Simulation summary

compound & symmetry & functional & result & measured \\
\hline
triclinic C$_3$H$_{10}$Cu$_2$N$_{14}$ & No. 2 & HSE06 hybrid DFT & computed minimum direct energy gap 2.57 eV & - \\
trirutile cobalt(II) tantalate & - & B3LYP & computed minimum direct energy gap 4.22 eV & optical gap 3.22 eV (taking the gap as direct, at an unstated temperature, by diffuse reflectance, on a powder) \\
monoclinic C$_9$H$_9$CrNO$_7$ & No. 9 & HSE06 hybrid DFT & computed minimum direct energy gap 3.81 eV; computed band gap with SOC 3.80 eV & - \\
cubic AlC$_6$Cs$_2$MnN$_6$ & No. 225 & r2SCAN+rVV10 & computed minimum direct energy gap 3.78 eV & - \\
monoclinic C$_{10}$H$_{11}$NO$_8$Zn & No. 4 & HSE06 hybrid DFT & computed minimum direct energy gap 3.68 eV; computed band gap with SOC 3.68 eV & - \\
RbNaTcO4 & I-4 & HSE06 hybrid DFT & computed minimum direct energy gap 1.83 eV & - \\
monoclinic Br$_5$LiNpRb & No. 15 & r2SCAN+rVV10 & computed minimum direct energy gap 1.91 eV; computed band gap with SOC 1.75 eV & - \\
triclinic Al$_{10}$Cs$_2$Ge$_9$HfO$_{40}$Tl$_8$ & No. 1 & HSE06 hybrid DFT & computed minimum direct energy gap 4.78 eV; ρ 4.49 g/cc; energy above the convex hull of competing phases 23 meV atom⁻¹ & - \\